Zr3Rh (Cmcm, #63) / DFT (r2SCAN) / electron phonon coupling lambda 0.86 / three lowest branches share of lambda 26 % / superconducting temperature 6.2 K / superconducting temperature anisotropic 6.7 K / superconducting temperature by McMillan's formula 6.5 K / superconducting temperature by Allen and Dynes formula 6.8 K [experiment: Zr3Rh (amorphous): superconducting temperature = 4.4 K; Zr75Rh25 (amorphous): electron–phonon coupling constant = 0.71 (by McMillan's formula, derived from measured Tc and Debye temperature)]
LiPbYS3 (C2/m) / DFT (r2SCAN) / volume 22.5 Å³ per atom
CsRbGd2S4 (P-6m2, #187) / r2SCAN+rVV10 / theoretical band gap 2.60 eV
TaMn (I41/amd) / DFT (r2SCAN) / theoretical band gap 0.00 eV
La6AgIn5 (Cmmm, #65) / DFT (r2SCAN) (remark: elastically unstable) / elastic constant (C11) 86.2 GPa / elastic constant (C12) 19.4 GPa / elastic constant (C13) 47.0 GPa / elastic constant (C22) 88.3 GPa / elastic constant (C23) 38.2 GPa / elastic constant (C33) 59.0 GPa
weberite Pb2Sb2O7 (Ima2, #46), electrons in the conduction band / HSE06+SOC / highest power factor over relaxation time (300 K) 6.6 ×10¹⁰ W/(m K² s) / highest power factor over relaxation time (600 K) 18 ×10¹⁰ W/(m K² s) / highest power factor over relaxation time (900 K) 28 ×10¹⁰ W/(m K² s)
Ti2ZnN MAX phase, neutral zinc vacancy, Zn-rich / DFT (r2SCAN) / formation energy 2.31 eV
Ba2SiSe4 (Pnma) / r2SCAN+rVV10 / energy above hull 23 meV/atom / cohesive energy 4.56 eV/atom / density 4.97 g/cm³ [experiment: Ba2SiSe4 (monoclinic, P21/m): density = 4.9 g/cm³ (calculated from X-ray cell)]
CsRbHCl (R3m), -0.8% biaxial strain in the (0001) plane / hybrid DFT (HSE06) / theoretical smallest direct gap 4.508 eV / energy relative to the unstrained cell 0.281 meV/atom / mean in-plane stress, positive in tension -0.160 GPa
ZnCd2Al2S6 (P1, #1), on the lattice of ZnCd2Al2Se6 / DFT-PBEsol / lowest optical phonon at the zone centre (negative if imaginary) 51.47 cm⁻¹ / mean electronic relative permittivity 5.258 / long-wavelength refractive index (mean over directions) 2.293
C15H10N4 (P-1, #2) / r2SCAN+rVV10 / hole mass (at 12° from c) 2.4 m_e / hole mass (at 15° from b) 18 m_e / hole mass (at 10° from the normal to the bc plane) 31 m_e
PtAg5Zn6 (Immm, #71) / DFT (r2SCAN) / states at the Fermi level 0.25 per eV per atom
Tl3Cr2SbSe6 (C2/m, #12) / r2SCAN+rVV10 / states at the Fermi level per eV per atom of its element (Tl 6s) 0.006 / states at the Fermi level per eV per atom of its element (Tl 6p) 0.076 / states at the Fermi level per eV per atom of its element (Cr 3d) 0.17 / states at the Fermi level per eV per atom of its element (Sb 5s) 0.032 / states at the Fermi level per eV per atom of its element (Sb 5p) 0.010 / states at the Fermi level per eV per atom of its element (Se 4p) 0.040
LiRaP (Pnma, #62) / hybrid DFT (HSE06) / theoretical band gap 1.52 eV
C10H18N2O6 (P21, #4) / r2SCAN+rVV10 / mean electron effective mass 17.00 electron masses
Zr3PdPt2Ga2Al (Amm2, #38) / DFT (r2SCAN) (remark: metallic, and in good metals electrons carry most of the heat) / bulk over shear modulus 2.25 / longitudinal sound speed 5.12 km/s / transverse sound speed 2.70 km/s / mean sound speed 3.02 km/s / Debye temperature 346 K / minimum lattice thermal conductivity 0.87 W/(m K)
Mg2AgGa (P4/mmm, #123) / DFT (r2SCAN) / volume 18.3 Å³ per atom
Ba6PdSe5 (C2/m, #12), at 600 K / r2SCAN+rVV10 / cubic forces at classical thermal displacements percent of harmonic 29 / four phonon percent of heat carrying phonons scattering 19
KCoTiS3 (P21/m, #11) / DFT (r2SCAN) / electrons per atom (filled shells, K 3p) 6.0 / band centre from the valence band top (filled shells, K 3p) -14.45 eV / electrons per atom (filled shells, Co 3d) 7.6 / band centre from the valence band top (filled shells, Co 3d) -2.50 eV / electrons per atom (filled shells, Ti 3d) 2.7 / band centre from the valence band top (filled shells, Ti 3d) -3.11 eV
In3GaTe2Se2 (R3m, #160), -2.4% biaxial strain in the (0001) plane / r2SCAN+D3(BJ) / energy relative to the unstrained cell 9.142 meV/atom / mean in-plane stress, positive in tension -2.020 GPa
(11-20)-oriented PtAu2 surface (P-3m1, #164), 7.1 Å film / DFT-PBEsol / work function 5.19 eV
(100)-oriented Cs8PdI6 surface (P4/mmm, #123) / r2SCAN+rVV10 / surface energy 0.19 J/m²
Fe2Ir (Cmcm) / DFT (r2SCAN) / plasma frequency 5.29 eV / rms Fermi velocity 5.96 ×10⁵ m/s / resistivity times mean free path 12.3 ×10⁻¹⁶ Ω m² / lowest plasma frequency 5.06 eV / highest plasma frequency 5.43 eV / resistivity times mean free path along best axis 11.4 ×10⁻¹⁶ Ω m²
LaSF (P4/nmm) / DFT-PBEsol / theoretical band gap 1.29 eV [experiment: band gap = 2.71 eV (powder, diffuse reflectance)]